Calculated properties

CuThAsO (P4/nmm) by r²SCAN → D$_{calc}$ 9.66 g/cm³, decomposition energy ΔE$_d$ (compound minus competing phases) -60 meV atom⁻¹, cohesive energy 5.99 eV/atom, density of states at the Fermi energy 0.03 per eV per atom
half-Heusler RuNbSb by PET-OMAD-S (machine-learned potential) → average volume per atom 19.1 Å3/atom
N$_2$S$_3$Cl$_2$ (P1) by r²SCAN+D4 → D$_{calc}$ 1.97 g/cm³, decomposition energy ΔE$_d$ (compound minus competing phases) 333 meV atom⁻¹
Be$_4$Mg$_2$PN$_3$ (Cm) by PET-OMAD-S (machine-learned potential) → B$_0$ 130 GPa
VLiN$_2$ (Pna2$_1$) by r²SCAN, harmonic → frequency of the lowest-lying optic mode at the Brillouin-zone centre (r²SCAN, imaginary taken as negative) 168 cm⁻¹, frequency of the top phonon branch at Γ at the r2SCAN level, ignoring LO-TO splitting 926 cm⁻¹, softest cell-doubling zone-boundary phonon in r2SCAN (imaginary frequencies given as negative) 106 cm⁻¹, max. imag. phonon freq. (r2SCAN, listed as negative, 0 if none) 0 cm⁻¹, r²SCAN maximum phonon frequency ω$_{max}$ 952 cm⁻¹, mean vibrational frequency from the r²SCAN functional 434 cm⁻¹
CuAl2-type NiTa$_2$ by GGA-PBEsol → (ρλ)_c 8.304 10⁻¹⁶ Ω m²
Rb2FeO4 (P-3m1) by r²SCAN+U → D$_{calc}$ 3.61 g/cm³, decomposition energy ΔE$_d$ (compound minus competing phases) 91 meV atom⁻¹
AcLi$_2$RbF$_6$ (P4/mmm) by r²SCAN → E$_f$ -3.67 eV/atom
LaOsPtSi2 (I-4m2) by r²SCAN+rVV10 → magnetic moment 0.00 μB/atom
anatase HfO$_2$ (I4$_1$/amd) by HSE → computed minimum direct energy gap 6.39 eV; vs experimental value: HfO2 (phase not stated): smallest direct gap = 5.9 eV
NaSnAs (P63mc) by DFT-LDA → lowest ω$_{opt}$(Γ) (< 0 if imaginary) 35.46 cm⁻¹
CaCdSn2 (P4/mmm), wavelength: 532, thickness: 10 by PBEsol, from the optical spectrum → plasma frequency ω$_p$ of the free electrons 7.01 eV
AlBaSiH (P3m1), +1% biaxial strain in the (10-10) plane by HSE06@PBE → computed minimum direct energy gap 1.657 eV
scheelite-type TcAgO$_4$ (I4$_1$/a) by DD-r²SCANH with spin-orbit coupling → DD-r2SCANH minimum direct gap minus fundamental gap 0.17 eV
B2 ZrRu (Pm-3m) by GGA-PBE → average volume per atom 17.5 Å3/atom; vs experimental value: volume = 17.16 Å³/atom (diffraction)
PaB12 (Fm-3m) by r²SCAN → D$_{calc}$ 5.69 g/cm³, decomposition energy ΔE$_d$ (compound minus competing phases) -58 meV atom⁻¹, cohesive energy 6.51 eV/atom, density of states at the Fermi energy 0.28 per eV per atom
BePbB$_2$O$_5$ (P2$_1$/c), temperature: 300 by Boltzmann equation in r²SCAN → directionally averaged lattice thermal conductivity κ$_L$ at 300 K from the r2SCAN phonon BTE 2.80 W/m·K, smallest principal value of the lattice thermal conductivity tensor at 300 K calculated with the r²SCAN functional 1.97 W/m·K, lattice thermal conductivity anisotropy κ$_{max}$/κ$_{min}$ at 300 K (r2SCAN) 1.9, r2SCAN average phonon linewidth-to-frequency ratio at 300 K 2.1 %, ratio of coherence conductivity κ$_c$ to total lattice thermal conductivity κ$_L$ at 300 K (BTE with the r2SCAN functional) 14 %
C15 Zn$_2$Zr, -3% uniaxial strain along [001] by GGA-PBEsol → D$_{calc}$ 7.741 g/cm³, mean nearest-neighbour distance 2.681 Å, shortest Zn nearest-neighbour distance 2.547 Å, longest Zn–neighbour distance in the first coordination sphere 2.597 Å, average strain perpendicular to the loading direction 0.926 %; vs experimental value: unstrained Zn2Zr (cubic, Fd-3m): density = 7.16 g/cm³
LiH (Fm-3m), at 20 GPa by PET-OMAD-S (machine-learned potential) → average volume per atom 5.6 Å3/atom; vs experimental value: LiH (Fm-3m) at ambient pressure: volume = 8.45 Å³/atom (diffraction)
hexagonal H$_2$CdO$_2$, -0.5% uniaxial strain along [0001] by MACE-MPA-0+D3(BJ) (machine-learned potential) → lowest ω$_{opt}$(Γ) (< 0 if imaginary) 227.1 cm⁻¹
InLuCs$_2$Cl$_6$ (Fm-3m) by r²SCAN → D$_{calc}$ 3.63 g/cm³, decomposition energy ΔE$_d$ (compound minus competing phases) 26 meV atom⁻¹, cohesive energy 3.77 eV/atom
GaCo$_2$La (Pmma) by GGA-PBE → average volume per atom 18.0 Å3/atom
Al$_6$Si$_4$Sb (R-3c), wavelength: 350, thickness: 10 by GGA-PBEsol → yellowness (b*) 0.00, C*$_{ab}$ 0.00, solar-weighted absorptance of a planar surface 12 %, daylight transmittance at a film thickness of 10 nm 8 %, energy width of the hyperbolic regime 0.00 eV, difference in %R between polarizations (λ = 350 nm) 2 points
Bi$_3$Na$_2$K (Pmmm) by r²SCAN+rVV10 → smallest principal plasma frequency ħω_p 2.83 eV, solar-weighted absorptance of a planar surface 38 %, −ε′/ε″ (555 nm) 1.16, reflectivity R(λ = 555 nm) 63 %, difference in %R between polarizations (λ = 555 nm) 75 points
PdNaN (P4/mmm) by r²SCAN+rVV10 → D$_{calc}$ 5.12 g/cm³, cohesive energy 3.28 eV/atom, density of states at the Fermi energy 0.374 per eV per atom
cubic MoSrO$_3$ by r²SCAN → optical transmission window width above the lowest-energy plasmon 1.41 eV, energy width of the hyperbolic regime 0.74 eV, C*$_{ab}$ 56, L* 81, CIELAB a* -11, yellowness (b*) 55
La2MoO6 (I-42m) by r²SCANh → computed energy band gap 4.86 eV; vs experimental value: band gap = 3.65 eV (powder, absorption edge from reflection spectrum)
ErCu2ScTe4 (P2/m, #10) by HSE (remark: 4f levels left out) → computed energy band gap 0.69 eV
Cu$_2$Co$_3$La (P6/mmm) by r²SCAN → max. atomic moment 1.72 μ_B, magnetization 0.00 T, absolute value of the spin polarization at E$_F$ 0.0 %, lowest energy among non-FM spin configurations, referenced to FM -43.1 meV per magnetic atom
L12 Al$_3$Sc, +2.4% biaxial strain in the (111) plane by GGA-PBEsol → e-ph resistivity at 300 K (I ∥ ab) 8.346 μΩ cm, phonon-limited resistivity along the c axis at 300 K 7.987 μΩ cm, electron-phonon mass enhancement parameter λ 0.243, 300 K electron mean free path 17.44 nm
Sb$_2$SeTe$_2$ (R3m), 2D sheet, 1 layer by PBE+D3(BJ) → cleavage energy 0.48 J/m^2
Be$_3$Rh$_2$Eu (P6/mmm) by GGA-PBE → magnetic moment 1.17 μB/atom